Formula  Space group  Case  Method  Remark  Result  experiment
rhombohedral CaYPTe  R3m, rhombohedral  -  DFT-r2SCAN  -  electron effective mass m* 0.33 m_e  -
tetragonal Sr3Mg  P4/mmm, tetragonal  -  DFT-r2SCAN  -  cohesive energy Ec 1.79 eV/atom; mass density 2.54 g/cc  -
orthorhombic LaRhCu4  Cmmm, orthorhombic  -  DFT-r2SCAN  -  lightness (L*) 84; a* (CIELAB colour) -1; b* coordinate in CIELAB colour space 4; colour coordinate C* (CIELAB) 4  -
tetragonal YbMnRhGe2  I-4m2, tetragonal  -  DFT-HSE06  -  theoretical bandgap energy 0.00 eV  -
tetragonal DyCu2Ge2  I4/mmm, tetragonal  -  DFT-r2SCAN  -  mass density 8.72 g/cc; E_hull (compound itself excluded from the hull) -42 meV atom⁻¹; DOS at the Fermi level 0.22 per eV per atom  -
tetragonal V5Pd4Pt  P4/mmm, tetragonal  -  DFT-r2SCAN  metallic, and in good metals electrons carry most of the heat  bulk/shear modulus ratio 2.08; longitudinal sound velocity 5.25 km s⁻¹; speed of sound (transverse waves) 2.84 km s⁻¹; Debye-averaged speed of sound 3.17 km s⁻¹; Debye temperature θD 390 K; amorphous limit of the lattice thermal conductivity 1.0 W/(m·K)  -
tetragonal ScFe2Si2  I4/mmm, tetragonal  -  DFT-r2SCAN  -  formation enthalpy -0.54 eV/atom  -
Ge2PtSe2Te2  C2/m  -  r²SCAN+rVV10  -  atomic volume 25.3 Å³ per atom  -
hexagonal Ta5Ge3B  P6_3/mcm, hexagonal  -  r²SCAN+rVV10  -  second-highest principal plasma energy divided by the highest 0.80; flat-surface absorptance averaged over the solar spectrum 41 %; visible light transmittance of a film 10 nm thick 22 %; negative of the ratio of the real to the imaginary part of the permittivity at 633 nm 0.00; reflectance R at λ = 633 nm 56 %; polarised reflectance contrast ΔR at 633 nm 9 points  -
trigonal Ga3B3As4Bi2  P3m1, trigonal  +3% strain applied along the [11-20] axis  DFT-r2SCAN  -  unit-cell edge length a 3.875 angstrom; unit-cell parameter c 19.00 angstrom; mass density 6.328 g/cc; average nearest-neighbour interatomic distance 2.270 angstrom; shortest Ga nearest-neighbour distance 2.406 angstrom; ⟨ε⊥⟩ -0.594 %  -
TaZn/amorphous alumina interface  -  -  DFT-r2SCAN  a learned potential made the glass  Φm of the separated electrode 4.035 eV; work of separation W_sep without relaxation 1.151 J/m²  -
tetragonal Ti3Ru4Zn  P4/mmm, tetragonal  -  DFT-r2SCAN  -  formation enthalpy -0.65 eV/atom  -
cubic PuGa3  Pm-3m, cubic  -  PBEsol+SOC  -  density of states within about 0.4 eV of the Fermi energy 1.082 states/eV per atom; largest atomic spin magnetic moment 4.693 μB; maximum absolute local orbital moment 1.931 μB  -
tetragonal BaCuTeF  P4/nmm, tetragonal  -  PET-OMat-S (machine-learned potential)  -  atomic volume 23.6 Å³ per atom  -
CoRhCuGe  F-43m  -  DFT-r2SCAN  -  AFM ordering temperature (TN) 189 K; magnetic transition temperature (MFA) 262 K; ΘCW -446 K; bandwidth of the spin-wave dispersion 155 meV  -
CuInF6  C2/m  -  r²SCAN+rVV10  -  maximum spin moment within an atomic sphere 1.22 μB  -
trigonal NaLiNb2Se4  P-3m1, trigonal  -  DFT-r2SCAN  -  electron density-of-states effective mass 2.1 m_e; 300 K effective density of conduction-band states NC 7.6e+19 per cm³; energy difference between the first and second conduction bands 0.52 eV; hole effective mass mh* 0.70 m_e; m*_DOS,h 0.69 m_e; Nv at 300 K 1.4e+19 per cm³  -
cubic Y4NO3  Pm-3m, cubic  -  DFT-HSE06  -  atomic volume 13.8 Å³ per atom  -
trigonal ZnNbF6  P312, trigonal  -  DFT-r2SCAN  -  main component Vzz of the EFG tensor at Zn 2.55 ×10²¹ V/m²; EFG asymmetry parameter η at the Zn site 0.66; magnitude of CQ(Zn) 7.53 MHz; highest zero-field quadrupole resonance frequency of the Zn nuclei 2.11 MHz; main component Vzz of the EFG tensor at Nb 12.2 ×10²¹ V/m²; EFG asymmetry parameter η at the Nb site 0.07  -
tetragonal Co2IrAl3  P4/mmm, tetragonal  -  DFT-r2SCAN  -  second-order elastic constant C11 346 GPa; second-order elastic constant C12 132 GPa; second-order elastic constant C13 126 GPa; second-order elastic constant C33 383 GPa; second-order elastic constant C44 148 GPa; second-order elastic constant C66 153 GPa  -
tetragonal PtMn  P4/mmm, tetragonal  (110) plane strained biaxially by +1.5%  SCAN  -  density of states within about 0.4 eV of the Fermi energy 0.351 states/eV per atom; largest atomic spin magnetic moment 4.042 μB  unstrained PtMn (P4/mmm): ordered moment 4.3 μB (powder, for Mn, 295 K, neutron diffraction)
monoclinic CoSe5  P2/m, monoclinic  -  DFT-r2SCAN  -  second-order elastic constant C46 1.6 GPa  -
NaGe2VO6  C2/c  -  r²SCAN+U  -  average QTAIM atomic volume of Na 8.0 Å³; average QTAIM atomic volume of Ge 7.6 Å³; average QTAIM atomic volume of V 8.1 Å³; average QTAIM atomic volume of O 14.1 Å³  -
tetragonal Ag8Se(211) slab  I4/mmm, tetragonal  -  DFT-r2SCAN  -  surface energy σ 0.77 J/m²  -
NaCl-type BaTe  -  -  r²SCAN+rVV10  -  bulk/shear modulus ratio 1.74; longitudinal sound velocity 3.35 km s⁻¹; speed of sound (transverse waves) 1.91 km s⁻¹; Debye-averaged speed of sound 2.13 km s⁻¹; Debye temperature θD 181 K; amorphous limit of the lattice thermal conductivity 0.32 W/(m·K)  -
trigonal BaNdNpO6  P-31c, trigonal  -  r²SCAN shifted to the HSE06 gap  -  long-wavelength limit of the optical refractive index n∞ 1.97; ε_inf 3.87; refractive index n (λ = 589 nm) 2.03; static electronic birefringence 0.139; 589 nm birefringence 0.153; Abbe number (νd) 21  -
Ta2WFe  P4/mmm  -  DFT-r2SCAN  -  absolute local spin moment on Ta including SOC 0.23 μB; absolute local spin moment on Fe including SOC 1.84 μB; total ms (with SOC) 1.00 μB per formula unit  -
tetragonal Ta2Nb5V  I4/mmm, tetragonal  -  DFT-r2SCAN  -  incompressibility 168 GPa  -
monoclinic Mg2CdTe3  Cc, monoclinic  -  r²SCAN and r²SCAN+rVV10  signs depend on the cell's orientation  r33 (ionic) 0.45 pm/V; r21 (ionic) 0.27 pm/V; r62 (ionic) 0.20 pm/V; r11 (ionic) -0.16 pm/V; r23 (ionic) -0.16 pm/V; r42 (ionic) -0.15 pm/V  -
orthorhombic LaCuHf2N4  Cmcm, orthorhombic  Nb-on-Hf substitution (NbHf)  DFT-HSE06  -  (0/1+) CTL above the VBM 0.79 eV; donor ionization energy (0/1+) 0.22 eV; acceptor ionization energy (1-/0) 0.92 eV; (1-/0) CTL below the CBM 0.09 eV  -
orthorhombic Na2AsTe2  P2_12_12_1, orthorhombic  -  r²SCAN+rVV10  -  shortest As–As distance 2.50 angstrom; shortest As–Te distance 2.59 angstrom; shortest Na–As distance 3.03 angstrom; shortest Na–Te distance 3.12 angstrom  -
cubic AgCu3Mn4O12  Im-3, cubic  -  r²SCAN+U  -  lightness (L*) 63; a* (CIELAB colour) -2; b* coordinate in CIELAB colour space -4; colour coordinate C* (CIELAB) 5  -